Au₃VS₃Te (R3m, rhombohedral) by PBEsol => calculated band gap 0.6 eV
defect stannite zinc indium selenide (I4̄2m, tetragonal) by HSE06 => calculated band gap 1.8 eV; vs experiment: ZnIn2Se4 (I-42m): band gap = 1.82 eV (film, 293 K, optical absorption)
BaAg₂SiSe₃S (P1, triclinic) by GW (G₀W₀@r²SCAN) => calculated band gap 1.6 eV
Zn₂₄V₁₅O₆₀(AsO₄) (Cm, monoclinic) by HSE06 => calculated band gap 4.3 eV
yttrium orthoborate (YBO₃) (P2₁, monoclinic) by HSE06 => calculated band gap 6.5 eV
SrNiHf2N4 (Cmcm) by HSE06 => calculated band gap 0.0 eV
WSb₂S (C2/m, monoclinic) by HSE06 => calculated band gap 0.0 eV
C7H6ClN3O4S2 (P1), +0.5% biaxial strain in the (001) plane by HSE06+D3 => calculated band gap 4.6 eV
rock salt baria (Fm3̄m, cubic), +2.4% biaxial strain in the (001) plane, other dimensions held by EV93 => calculated band gap 2.5 eV; vs experiment: unstrained BaO (Fm-3m): band gap = 4.2 eV (single crystal)
ZrSeTe (C2) by rev-vdW-DF2 (remark: doubtful: it relaxed to a cell whose proportions differ from the given one's by over 8%) => calculated band gap 0.0 eV
Bi₂MgSnO₆ (P2₁/c, monoclinic) by G0W0 with spin-orbit coupling => calculated band gap 3.8 eV
fluorite cadmium difluoride by DD-r²SCANH with spin-orbit coupling => calculated band gap 7.8 eV; vs experiment: band gap = 7.8 eV (an indirect gap, at an unstated temperature)
TiVRh (P2/c, monoclinic) by HSE06 => calculated band gap 0.0 eV
HgGePAs (I2₁2₁2₁, orthorhombic), on the lattice of CdGePAs by HSE06 => calculated band gap 0.2 eV
potassium aurate(III) (KAuO₂) (Cmce, orthorhombic) by HSE06 => calculated band gap 3.3 eV
ScZn₂Ga₂(100) surface (I4/mmm, tetragonal), 5.9 Å film by WC => calculated band gap 0.0 eV